According to HSE06, GeN<sub>2</sub>OSi (Cm, #8) (+1% biaxial strain in the (001) plane) has a computed energy gap of 5.28 eV.
According to HSE06, B<sub>2</sub>HfO<sub>6</sub>Sr (R-3c, #167) has a computed energy gap of 7.11 eV.
According to HSE06, vaterite LuBO3 (C2/c) has a computed energy gap of 7.38 eV.
At the HSE06 level, CoGe<sub>4</sub>Hf<sub>4</sub>Ni<sub>3</sub> (I-42m, #121) shows a computed energy gap of 0.00 eV.
At the HSE06 level, KBrCl (C2/m) shows a computed energy gap of 3.60 eV.
According to PBEsol, Al<sub>3</sub>As<sub>2</sub>P (P6<sub>3</sub>mc, #186) (-3% uniaxial strain along [1-100], other dimensions held) has a computed energy gap of 1.21 eV.
According to SCAN, InS (I4/mmm, #139) (at 1.5 GPa) has a computed energy gap of 0.23 eV. In the lab, InS (β, orthorhombic, Pnnm) at ambient pressure shows a band gap of 2.07 eV (indirect).
At the HSE06+D3 level, a sheet of NbS2H shows a computed energy gap of 3.27 eV.
At the HSE06 level, Cu(C<sub>2</sub>SO<sub>4</sub>F<sub>3</sub>)<sub>2</sub>·4H<sub>2</sub>O (P-1, #2) shows a computed energy gap of 4.63 eV.
At the LDA (VWN) level, wurtzite GaN (P6<sub>3</sub>mc, #186) (+2.4% uniaxial strain along [1-100]) shows a computed energy gap of 1.76 eV. In the lab, unstrained GaN (P63mc) shows a band gap of 3.42 eV (direct).
According to HSE06, kieserite-type FeSO<sub>4</sub>·H<sub>2</sub>O has a computed energy gap of 4.34 eV.
At the r²SCAN, corrected for spin-orbit coupling level, SbF3 (Ama2) shows a computed energy gap of 5.00 eV. In experiments on it, the optical gap is 4.3 eV (UV-vis-NIR absorption edge).
At the GW (G0W0 from r²SCAN) level, Pb2CdO2I2 (C2/m) shows a computed energy gap of 3.00 eV.
According to r2SCAN, K14ZnGe16 (Pmn21) has a computed energy gap of 1.14 eV.
According to HSE06, MgCN2 (C2/m) has a computed energy gap of 4.72 eV.
According to HSE12, rhombohedral Bi (-0.8% biaxial strain in the (11-20) plane) has a computed energy gap of 0.00 eV. In experiments on unstrained Bi (R-3m), the smallest direct gap is 0.01 eV (semimetal, gap at L point, approximate).